DFT results

1. MgCd2S3 (space group I-4m2): PET-OMAD-S (machine-learned potential) frequency of the lowest Γ-point optical mode (negative values denote imaginary frequencies) 50.85 cm⁻¹, average linear CTE at room temperature 4.418 ppm/°C, heat-capacity-weighted average of the mode Grüneisen parameters at room temperature 0.490, C_p(300 K) 136.98 J/(mol K), entropy S at T = 298.15 K 198.60 J/(mol K)
2. tetragonal ordered GaAs0.25Sb0.75 (space group P-4m2, #115): GGA-PBEsol frequency of the lowest Γ-point optical mode (negative values denote imaginary frequencies) 47.45 cm⁻¹, average linear CTE at room temperature 6.753 ppm/°C, heat-capacity-weighted average of the mode Grüneisen parameters at room temperature 0.765, C_p(300 K) 47.62 J/(mol K), entropy S at T = 298.15 K 74.98 J/(mol K)
3. orthorhombic InAlBP3 (space group Pmn21, #31): r²SCAN frequency of the lowest Γ-point optical mode (negative values denote imaginary frequencies) 65.21 cm⁻¹, average linear CTE at room temperature 4.568 ppm/°C, heat-capacity-weighted average of the mode Grüneisen parameters at room temperature 0.707, C_p(300 K) 120.48 J/(mol K), entropy S at T = 298.15 K 129.00 J/(mol K)
4. orthorhombic magnesium sulphate (MgSO4) (space group Cmcm, #63), at a pressure of 7.5 GPa: r²SCAN frequency of the lowest Γ-point optical mode (negative values denote imaginary frequencies) 171.8 cm⁻¹, average linear CTE at room temperature 7.811 ppm/°C, heat-capacity-weighted average of the mode Grüneisen parameters at room temperature 1.019, C_p(300 K) 91.74 J/(mol K), entropy S at T = 298.15 K 77.34 J/(mol K); vs observed: MgSO4 (Cmcm) at ambient pressure: linear thermal expansion coefficient 12.5 10⁻⁶/K (300 K, neutron powder diffraction); MgSO4 (orthorhombic) at ambient pressure: standard entropy 91.6 J/(mol K) (298 K); MgSO4 (phase not stated) at ambient pressure: heat capacity 96.5 J/(mol K) (298 K)
5. ThCr2Si2-type SrRh2As2: GGA-PBEsol frequency of the lowest Γ-point optical mode (negative values denote imaginary frequencies) 99.74 cm⁻¹, average linear CTE at room temperature 11.82 ppm/°C, heat-capacity-weighted average of the mode Grüneisen parameters at room temperature 1.407, C_p(300 K) 122.50 J/(mol K), entropy S at T = 298.15 K 187.10 J/(mol K)
6. cubic LaNiSb (space group F-43m, #216): PET-OMAD-S (machine-learned potential) frequency of the lowest Γ-point optical mode (negative values denote imaginary frequencies) 117.3 cm⁻¹, average linear CTE at room temperature 14.05 ppm/°C, heat-capacity-weighted average of the mode Grüneisen parameters at room temperature 1.996, C_p(300 K) 74.73 J/(mol K), entropy S at T = 298.15 K 125.70 J/(mol K)
7. orthorhombic ordered Ge0.75Si0.25O2 (space group Cmmm, #65): r²SCAN frequency of the lowest Γ-point optical mode (negative values denote imaginary frequencies) 183.0 cm⁻¹, average linear CTE at room temperature 4.596 ppm/°C, heat-capacity-weighted average of the mode Grüneisen parameters at room temperature 1.202, C_p(300 K) 48.45 J/(mol K), entropy S at T = 298.15 K 34.98 J/(mol K)
8. Ta2TiC3 (space group I4/mmm): PET-OMAD-S (machine-learned potential) frequency of the lowest Γ-point optical mode (negative values denote imaginary frequencies) 125.1 cm⁻¹, average linear CTE at room temperature 4.683 ppm/°C, heat-capacity-weighted average of the mode Grüneisen parameters at room temperature 1.460, C_p(300 K) 108.30 J/(mol K), entropy S at T = 298.15 K 112.14 J/(mol K)
9. RuAl2 (space group Fddd), at 8 GPa: PET-OMAD-S (machine-learned potential) frequency of the lowest Γ-point optical mode (negative values denote imaginary frequencies) 135.4 cm⁻¹, average linear CTE at room temperature 7.201 ppm/°C, heat-capacity-weighted average of the mode Grüneisen parameters at room temperature 1.600, C_p(300 K) 64.02 J/(mol K), entropy S at T = 298.15 K 62.43 J/(mol K); vs observed: RuAl2 (orthorhombic TiSi2 type, Fddd) at ambient pressure: heat capacity 62.01 J/(mol K) (ceramic, 300 K, laser flash)
10. tetragonal BaAl4 (space group I4/mmm, #139): GGA-PBEsol frequency of the lowest Γ-point optical mode (negative values denote imaginary frequencies) 79.19 cm⁻¹, C_p(300 K) 117.60 J/(mol K), entropy S at T = 298.15 K 155.10 J/(mol K)
11. cubic MgGa3 (space group Pm-3m, #221): PET-OMAD-S (machine-learned potential) frequency of the lowest Γ-point optical mode (negative values denote imaginary frequencies) 89.84 cm⁻¹, average linear CTE at room temperature 19.09 ppm/°C, heat-capacity-weighted average of the mode Grüneisen parameters at room temperature 1.358, C_p(300 K) 98.92 J/(mol K), entropy S at T = 298.15 K 171.36 J/(mol K)
12. antiperovskite La3InO (space group Pm-3m, #221): PET-OMAD-S (machine-learned potential) frequency of the lowest Γ-point optical mode (negative values denote imaginary frequencies) 62.43 cm⁻¹, average linear CTE at room temperature 11.94 ppm/°C, heat-capacity-weighted average of the mode Grüneisen parameters at room temperature 1.486, C_p(300 K) 121.60 J/(mol K), entropy S at T = 298.15 K 230.35 J/(mol K)
13. orthorhombic Ta3Al5 (space group Cmmm, #65): GGA-PBEsol frequency of the lowest Γ-point optical mode (negative values denote imaginary frequencies) 94.52 cm⁻¹, average linear CTE at room temperature 8.372 ppm/°C, heat-capacity-weighted average of the mode Grüneisen parameters at room temperature 1.590, C_p(300 K) 184.88 J/(mol K), entropy S at T = 298.15 K 221.84 J/(mol K)
14. orthorhombic vanadium monohydride (VH) (space group Cccm, #66): r²SCAN frequency of the lowest Γ-point optical mode (negative values denote imaginary frequencies) 176.9 cm⁻¹, average linear CTE at room temperature 5.659 ppm/°C, heat-capacity-weighted average of the mode Grüneisen parameters at room temperature 1.249, C_p(300 K) 24.88 J/(mol K), entropy S at T = 298.15 K 26.44 J/(mol K)
15. MgAgAs-type LuNiSb, at a pressure of 8 GPa: GGA-PBEsol frequency of the lowest Γ-point optical mode (negative values denote imaginary frequencies) 179.4 cm⁻¹, average linear CTE at room temperature 7.596 ppm/°C, heat-capacity-weighted average of the mode Grüneisen parameters at room temperature 1.529, C_p(300 K) 71.55 J/(mol K), entropy S at T = 298.15 K 99.75 J/(mol K)
16. orthorhombic Ge3TiO8 (space group Pmmm, #47): PET-OMAD-S (machine-learned potential) frequency of the lowest Γ-point optical mode (negative values denote imaginary frequencies) 112.0 cm⁻¹, average linear CTE at room temperature 6.306 ppm/°C, heat-capacity-weighted average of the mode Grüneisen parameters at room temperature 1.336, C_p(300 K) 215.3 J/(mol K), entropy S at T = 298.15 K 181.8 J/(mol K)